Q: What does GGA-PBEsol give for PdBi2 [Fm-3m]?
A: The electron-phonon resistivity at room temperature along the direction of highest conductivity is 9.81 micro-ohm cm, the ρ_max/ρ_min over crystal directions is 1.00, the electron-phonon resistivity at 77 K in the Ziman approximation is 2.11 micro-ohm cm, the phonon-limited (1/ρ)(dρ/dT) at room temperature is 0.34 % per K, the electron momentum relaxation time at room temperature (Drude model) is 14.6 fs and the unscreened plasma energy ħω_p calculated with the PBEsol functional is 5.85 eV.

Q: What does r²SCAN give for YNi4B4 [P4_2/n, no. 86]?
A: The magnetic moment per atom is 0.00 μB/atom.

Q: What does r²SCAN+rVV10 give for HgPtS2 [C2/m, no. 12]?
A: The density ρ is 8.93 g/cc, the E_hull (compound itself excluded from the hull) is 54 meV/atom and the cohesive energy of the solid is 3.59 eV atom⁻¹.

Q: What does r²SCAN give for Be7B2Se10 [C2]?
A: The volume per atom is 17.2 Å³/atom.

Task: estimate the HSE result for KTeS [I-42d, no. 122].
Answer: calculated direct band gap 1.60 eV

Task: estimate the GGA-PBE result for a sheet of W2Se3Te (-2% biaxial strain in its plane).
Answer: calculated min. direct gap 1.448 eV

Task: estimate the r²SCAN result for Mg2AlSbSe5 [P3m1, no. 156].
Answer: volume per atom 24.4 Å³/atom

Task: estimate the optB88-vdW result for fcc hafnium.
Answer: electronic DOS in a window of about ±0.2 eV centered on the Fermi energy 1.486 states/eV per atom and average Fermi velocity 4.532 10⁵ m/s

Q: What does GGA-PBE give for NbRhSi [Pnma, no. 62]?
A: The density ρ is 8.35 g/cc, the E_hull (compound itself excluded from the hull) is -166 meV/atom, the cohesive energy of the solid is 6.64 eV atom⁻¹ and the electronic DOS g(EF) is 0.22 per eV per atom.

Q: What does r²SCAN+D4 give for GeCH6 [R3, no. 146]?
A: The magnetic moment per atom is 0.00 μB/atom.

Q: What does an independent-particle absorption spectrum (r²SCAN+rVV10, shifted to HSE06's gap) give for RbBr2Cl [Pnma, no. 62]?
A: The Δn at 589 nm is 0.834, the refractive index at a wavelength of 589 nm is 2.14 and the calculated absorption onset relative to the band gap is 0.06 eV.

Q: What does r²SCAN give for Rb4(O2)3 [R3c]?
A: The density ρ is 3.72 g/cc, the E_hull (compound itself excluded from the hull) is -7 meV/atom, the cohesive energy of the solid is 3.02 eV atom⁻¹ and the electronic DOS g(EF) is 0.49 per eV per atom.
When Rb4(O2)3 (I-43d) is measured, the density is 3.53 g/cm³ (273 K).

Task: estimate the r²SCAN result for Ti4RhN2 [I4/mmm, no. 139].
Answer: magnetic moment per atom 0.00 μB/atom

Q: What does r²SCAN give for Cs2TlLuF6 [Fm-3m]?
A: The density ρ is 5.72 g/cc, the E_hull (compound itself excluded from the hull) is 9 meV/atom and the cohesive energy of the solid is 4.61 eV atom⁻¹.

Q: What does r²SCAN give for GaAl2N3 [I-4m2, no. 119]?
A: The calculated min. direct gap is 3.788 eV.
Measurements on GaAl2N3 (alloy, P63mc) find a band gap of 4.87 eV (film, optical transmittance and reflectance).

Q: What does VASP (RPBE) give for the Pt3In/Re/Os(0001) slab strained by +1.3% and held at 250 °C?
A: The lowest second-layer exchange energy is 1.85 eV, the energy change upon adsorption of CO is -0.777 eV, the M–CO stretching frequency of atop CO is 443 1/cm and the C–O stretch frequency of on-top CO is 2053 1/cm.

Task: estimate the Tersoff (force field) result for diamond-cubic germanium (at 2 GPa).
Answer: volume per atom 22.1 Å³/atom
Experiment gives Ge (Fd-3m) at ambient pressure a volume of 22.64 Å³/atom (298 K, diffraction).

Q: What does GGA-PBE give for face-centered cubic platinum?
A: The volume per atom is 15.6 Å³/atom.
Measurements on Pt (Fm-3m) find a volume of 15.08 Å³/atom (diffraction).

Q: What does r²SCAN give for Rb3Au3Sb2 [R-3m]?
A: The density ρ is 6.73 g/cc and the cohesive energy of the solid is 2.75 eV atom⁻¹.

Q: What does RPBE give for NpSi3(211) surface [Pm-3m, no. 221]?
A: The E_ads(H) from RPBE is -0.01 eV, the RPBE-calculated adsorption energy E_ads for CO is -0.70 eV and the DFT-RPBE adsorption energy of atomic hydrogen minus that of CO is 0.69 eV.

Q: What does r²SCAN give for Rb5LiMoO6 [P-42m, no. 111]?
A: The magnetic moment per atom is 0.00 μB/atom.

Q: What does r²SCAN+rVV10 give for diiodine trioxide (I2O3) [C2, no. 5]?
A: The magnetic moment per atom is 0.00 μB/atom.

Q: What does GGA-PBEsol give for PtIn2 [Fm-3m]?
A: The electronic DOS in a window of about ±0.2 eV centered on the Fermi energy is 0.379 states/eV per atom, the average Fermi velocity is 11.32 10⁵ m/s, the G_VRH is 30.82 GPa, the isotropic Young's modulus in the Voigt–Reuss–Hill (VRH) scheme is 84.45 GPa, the c11 is 146.0 GPa and the c12 is 89.58 GPa.

Task: estimate the GGA-PBEsol result for a sheet of MoReS4 (+0.8% biaxial strain in its plane) (remark: doubtful: the average over energy may be far from the value at the Fermi level itself, and can even change the other way).
Answer: electronic DOS in a window of about ±0.2 eV centered on the Fermi energy 0.572 states/eV per atom

Q: What does derived from perturbation theory for the dielectric response (r²SCAN) give for Zr5Ti9S28 [P2/m]?
A: The largest principal Born effective charge of Zr is 9.64 e and the highest principal index of refraction is 3.86.

Task: estimate the r²SCAN result for CaScRh3Si [R-3m, no. 166].
Answer: formation energy per atom -0.86 eV atom⁻¹

Q: What does r²SCAN give for HgZnSe2 [P3m1, no. 156]?
A: The G_VRH is 19.17 GPa, the isotropic Young's modulus in the Voigt–Reuss–Hill (VRH) scheme is 51.51 GPa, the c11 is 76.83 GPa, the c12 is 42.34 GPa and the c13 is 37.99 GPa.

Q: What does r²SCAN give for MoFeAl4 [P6_422, no. 181]?
A: The magnetic moment per atom is 0.34 μB/atom.

Task: estimate the r²SCAN result for BaIn2P2 [P6_3/mmc, no. 194] (temperature: 300).
Answer: κL along the highest-κ direction at room temperature (r2SCAN, BTE) 7.44 W/(m·K), smallest principal value of the lattice thermal conductivity tensor at room temperature calculated with the r²SCAN functional 4.66 W/(m·K), r2SCAN anisotropy ratio (max/min) of the lattice thermal conductivity κL at room temperature 1.6, lattice contribution to the thermal conductivity at room temperature (directional average, single isotope per element, r2SCAN + BTE) 6.55 W/(m·K), mean relative phonon linewidth at room temperature (r2SCAN) 1.3 % and relative weight of four-phonon processes in the scattering of heat-conducting phonons at room temperature (r2SCAN Boltzmann transport) 9 %

Q: What does TPSS give for a sheet of carbon (C) (+2.4% biaxial strain in its plane)?
A: The calculated band gap Eg is 0.00 eV.

Task: estimate the GGA-PBE result for GdMgCu2 [Fm-3m, no. 225].
Answer: compression modulus 67 GPa

Task: estimate the GGA-PBEsol result for ScYAlN3 [P3m1] (remark: doubtful: the gap is so narrow that the bands may be inverted).
Answer: hole effective mass (harmonic mean over directions) 0.423 mₑ